## calcium indium oxide CaIn₂O₄ (space group No. 63), evaluated at temperature T = 300 K
r²SCAN results
lattice thermal conductivity along the a axis within a single 100 nm grain: 7.0 W/m-K
intragrain lattice thermal conductivity along b for a grain size of 100 nm: 4.1 W/m-K
c-axis lattice thermal conductivity of a single 100 nm grain: 3.9 W/m-K

## platinum copper germanide Pt₂CuGe (space group No. 69)
r²SCAN results
magnitude of the Ge quadrupole coupling constant: 3.57 MHz
highest NQR transition frequency for Ge: 0.561 MHz

## ZrScRh10 (space group C2/m)
PET-OMAD-S (machine-learned potential) results
average volume per atom: 14.3 Å3/atom

## strontium bismuth selenide SrBi₂Se₄ (space group No. 166)
HSE results
computed energy gap: 1.21 eV

## CoNi3As2 (space group Ibam)
r²SCAN results
electronic density of states at the Fermi level N(EF): 0.54 per eV per atom

## Ag₂Au₄Zn₃ intermetallic (space group No. 12)
r²SCAN results
E_f: -0.15 eV atom⁻¹

## Sc2HfFe9 (space group R-3m)
r²SCAN results
log-log slope of magnetic moment versus volume: 0.87
B: 132 GPa

## lithium nickel iridium fluoride LiNiIrF₆ (space group No. 102)
r2SCAN+U results
separation of the two highest valence bands in the VBM spin channel: 0.00 eV

## cesium gold copper arsenide Cs₄AuCuAs₂ (space group No. 12), at 4 GPa
GGA-PBEsol results
lowest zone-center optical phonon frequency (negative if imaginary): 49.82 1/cm

## SiSn (space group No. 8)
LDA results
mean density of states in a window of roughly ±0.2 eV centred on EF: 0.041 states/eV per atom

## BaPdTeO6 (space group P312), Pd on Te's site
r2SCAN with HSE06 band edges results
free-to-bound emission linewidth at 300 K (hole capture in charge state -1): 0.39 eV

## Rb₂CaP₂O₆ (space group No. 166), evaluated at temperature T = 300 K
r²SCAN results
50% thermal conductivity accumulation frequency: 83 1/cm
90% thermal conductivity accumulation frequency: 283 1/cm

## Mn2As3P5 (space group P1)
GAM results
E_f: 0.15 eV atom⁻¹

## C₁₄H₈Fe₂N₆O₄S₄ (space group No. 2), at 6 GPa
TM results
net magnetic moment μ: 0.05 μB/atom

## vanadium hydride VH₂ (space group No. 139), (110) surface plane, outermost layer a half layer of V, subsurface 2 H
r²SCAN results
workfunction: 3.05 eV

## Fd-3m ScNi2(100) on I4/mmm Ba2ZrS4(001)
r2SCAN+rVV10 with HSE06 band edges results
remark: this method failed a lab check: a barrier's change between two metals on one substrate
φBn: -0.840 eV
φBp: 2.20 eV

## Zr₂NiPtSn₂ intermetallic (space group No. 6)
r²SCAN results
electron density-of-states effective mass: 0.79 mₑ
Nc at 300 K: 1.8e+19 cm⁻³
energy offset of the second conduction band from the first: 0.27 eV
hole effective mass: 1.2 mₑ
density of states effective mass of holes: 2.0 mₑ
hole effective density of states (Nv) at 300 K: 7.2e+19 cm⁻³

## CsRaSiO₃(OH) (space group No. 4)
r²SCAN results
electron effective mass m*: 0.42 mₑ

## ScTi₂NiCu₂Al₃ (space group No. 38)
r²SCAN results
3d orbital population per Sc atom (occupied states): 1.9
normalized first moment of the occupied Sc 3d projected density of states about EF: -1.85 eV
3d orbital population per Ti atom (occupied states): 2.9
normalized first moment of the occupied Ti 3d projected density of states about EF: -1.46 eV
3d orbital population per Ni atom (occupied states): 8.9
normalized first moment of the occupied Ni 3d projected density of states about EF: -2.43 eV

## Y₂RhPtAl₄ intermetallic (space group No. 38)
r²SCAN results
maximum ρλ over the transport axes: 22.4 ×10⁻¹⁶ Ω m²

## CrFeAl₄ intermetallic (space group No. 123)
r²SCAN results
chromium electric field gradient (Vzz): 1.12 ×10²¹ V/m²
ηQ(Cr): 0.09
magnitude of the Cr quadrupole coupling constant: 4.06 MHz
highest NQR transition frequency for Cr: 2.03 MHz
iron electric field gradient (Vzz): -3.04 ×10²¹ V/m²
ηQ(Fe): 0.00

## CoAl₂ intermetallic (space group No. 227)
r²SCAN results
volumetric mass density: 4.79 g/cm³
energy relative to competing phases: 45 meV/atom
atomization energy per atom: 4.36 eV atom⁻¹
electronic DOS g(EF): 0.50 per eV per atom

## InGeAsS (space group No. 156)
r2SCAN and r2SCAN+rVV10 results
highest linear electro-optical (Pockels) coefficient: 6.52 pm/V
max. electro-optic FOM (n³r): 142 pm/V
largest n³r divided by the dielectric constant along the field: 16.8 pm/V

## silver rhodium fluoride AgRhF₆ (space group No. 2)
r²SCAN results
hole effective density of states (Nv) at 300 K: 1.6e+20 cm⁻³
separation of the two highest valence bands in the VBM spin channel: 0.19 eV
energy distance to the opposite-spin VBM: 0.33 eV

## potassium uranium hafnium nitride K₂UHfN₄ (space group No. 10)
r2SCAN + spin-orbit coupling results
SOC-induced valence-band spin splitting: 0.00 meV
valence-band spin-splitting constant: 0.00 eV Å
conduction band spin-splitting energy: 0.00 meV
conduction-band spin-splitting coefficient α: 0.00 eV Å

## calcium manganese gallium oxide CaMn₃Ga₄O₁₂ (space group No. 204)
r2SCAN+U results
400–700 nm absorption cross section per volume of a sphere in water in the small-particle limit: 1.2 μm²/μm³
700–1350 nm absorption cross section per volume of a sphere in water in the small-particle limit: 4.3 μm²/μm³

## Cs2PtI6 (space group Fm-3m)
r²SCAN results
computed lowest direct band-gap energy E_dir: 0.768 eV
experiment: optical gap 1.3 eV (powder, UV-vis-NIR with integrating sphere)

## potassium silver neptunium chloride KAg₂NpCl₈ (space group No. 2)
r2SCAN+U results
average volume per atom: 29.7 Å3/atom

## yttrium aluminum nitride YAl₃N₄ (space group No. 8), yttrium vacancy, in the growth limit that most favours this defect
r2SCAN with HSE06 band edges results
remark: further charges may be stable
charge-state +1 formation energy (EF at the VB maximum): 1.63 eV
charge-state 0 formation energy (EF at the VB maximum): 2.97 eV
charge-state -1 formation energy (EF at the VB maximum): 5.26 eV
charge-state -2 formation energy (EF at the VB maximum): 8.26 eV
charge-state -3 formation energy (EF at the VB maximum): 11.30 eV

## In₂Se₂S (space group No. 109)
r2SCAN+rVV10 shifted to the HSE06 gap results
computed E_onset − Eg: 0.04 eV
photon energy at which the direct absorption coefficient reaches 10 μm⁻¹: 3.44 eV
direct absorption coefficient at 589 nm: 0.00 per μm
photovoltaic efficiency limit of a 0.5 μm film from direct optical transitions: 13.8 %

## radium zinc phosphide RaZn₂P₂ (space group No. 164)
PET-MAD-S 1.6 (machine-learned potential) results
bulk modulus K: 57 GPa

## La2SiO4Se (space group Pbcm), at 600 K
r²SCAN results
50% thermal conductivity accumulation frequency: 58 1/cm
90% thermal conductivity accumulation frequency: 438 1/cm